Computed values

When Sc2SbS (R-3m) is calculated with rMS-RPBEl, the mean density of states in a window of roughly ±0.4 eV centred on EF is 0.431 states/eV per atom.
When LiGaSi (F-43m) is calculated with DFT-r2SCAN, the volume per atom is 16.8 Å3/atom. Experimentally, it has a volume of 18.83 Å³/atom (diffraction).
When Zn4TiHf (Pmmm) is calculated with DFT-r2SCAN, the logarithmic derivative of the magnetic moment with respect to volume is 2.56 and the bulk modulus (K) is 114 GPa.
When YErO2Se (P3m1) is calculated with DFT-r2SCAN (remark: 4f levels left out), the hull distance is 2 meV atom⁻¹ and the crystal density is 7.19 g cm⁻³.
We ran DFT-r2SCAN on GaLa2SbO7 (Imma) and found that its square root of the per-axis mean-square displacement (MSD) of La at 0 K is 0.034 Å, its square root of the per-axis mean-square displacement (MSD) of Ga at 0 K is 0.038 Å, its square root of the per-axis mean-square displacement (MSD) of Sb at 0 K is 0.028 Å and its square root of the per-axis mean-square displacement (MSD) of O at 0 K is 0.055 Å.
When RbCe(SO4)2·H2O (P21/c) is calculated with r2SCAN+U, the average Bader volume per Rb atom is 25.8 Å3, the average Bader volume per Ce atom is 17.1 Å3, the average Bader volume per H atom is 2.2 Å3, the average Bader volume per S atom is 3.5 Å3 and the average Bader volume per O atom is 16.0 Å3.
We ran DFT-r2SCAN on LaBiO3 (C2/c) and found that its Pugh's ratio B/G is 2.39, its P-wave velocity VP is 3.36 km/s, its shear wave velocity is 1.74 km/s, its mean sound velocity vm is 1.95 km/s, its Debye temperature TD is 217 K and its amorphous limit of the lattice thermal conductivity is 0.53 W/(m·K).
We ran DFT-HSE06 on Au2MgSiSe4 (I-42m) and found that its calculated minimum vertical band gap is 0.811 eV.